magnesium cadmium telluride (MgCdTe2) (space group No. 115); PBE+D3; orientationally averaged effective hole mass (harmonic average) 0.296 m_0
ZrPtS2Se2, isolated sheet, -0.75% in-plane biaxial strain; DFT-r2SCAN; orientationally averaged effective hole mass (harmonic average) 0.690 m_0; energy difference ΔE with respect to the unstrained lattice 1.270 meV/atom; mean in-plane 2D stress (positive = tensile) -0.683 N/m
Sb2S3 (space group R-3m), sheet, 3 layers; optB88-vdW; orientationally averaged effective hole mass (harmonic average) 1.271 m_0
ZnTe (space group F-43m); GLLB-SC; orientationally averaged effective hole mass (harmonic average) 0.214 m_0 [measured: hole mass 0.6 m_e (300 K)]
hafnium germanate (space group No. 13); DFT-PBEsol (remark: doubtful); orientationally averaged effective hole mass (harmonic average) 2.380 m_0
Mg2GeSnO6 (space group No. 9); DFT-PBE; orientationally averaged effective hole mass (harmonic average) 5.054 m_0
Ca2AsBr (space group R-3m); DFT (LDA); orientationally averaged effective hole mass (harmonic average) 0.518 m_0
wurtzite zinc sulfide, [0001] axis strained uniaxially by -1%; DFT-r2SCAN; orientationally averaged effective hole mass (harmonic average) 0.448 m_0 [measured: unstrained ZnS (P63mc): hole mass 1.4 m_e (along c, top)]
cubic lead titanate (space group No. 221); mBJ; orientationally averaged effective hole mass (harmonic average) 0.516 m_0
cadmium indium gallium telluride (CdInGaTe4) (space group No. 82); DFT-PBEsol; orientationally averaged effective hole mass (harmonic average) 0.174 m_0; G_VRH 16.48 GPa; polycrystalline Young's modulus (Hill) 41.65 GPa; single-crystal elastic constant C11 43.20 GPa; single-crystal elastic constant C12 23.41 GPa; single-crystal elastic constant C13 22.04 GPa
indium scandium nitride (InScN2) (space group No. 160); DFT-PBEsol; orientationally averaged effective hole mass (harmonic average) 0.929 m_0; G_VRH 45.82 GPa; polycrystalline Young's modulus (Hill) 124.1 GPa; single-crystal elastic constant C11 229.5 GPa; single-crystal elastic constant C12 113.5 GPa
Al4Se3S (space group No. 156); optB88-vdW; orientationally averaged effective hole mass (harmonic average) 0.454 m_0
bismuth selenoiodide (space group No. 62), [010] axis strained uniaxially by +0.8%; DFT (LDA) (remark: doubtful); orientationally averaged effective hole mass (harmonic average) 0.696 m_0
rock-salt calcium sulfide (space group No. 225), +1.5% biaxial strain in (001), no Poisson relaxation; DFT (LDA); orientationally averaged effective hole mass (harmonic average) 0.461 m_0; energy difference ΔE with respect to the unstrained lattice 5.159 meV/atom; ⟨σ_∥⟩ (tension positive) 2.445 GPa
chalcopyrite zinc germanium phosphide (space group No. 122); r²SCAN+D3(BJ); orientationally averaged effective hole mass (harmonic average) 0.233 m_0 [measured: hole mass 0.5 m_e (260 to 430 K, transport)]
cesium rubidium tin bromide (CsRbSn2Br6) (space group No. 123); DFT-PBE; orientationally averaged effective hole mass (harmonic average) 0.071 m_0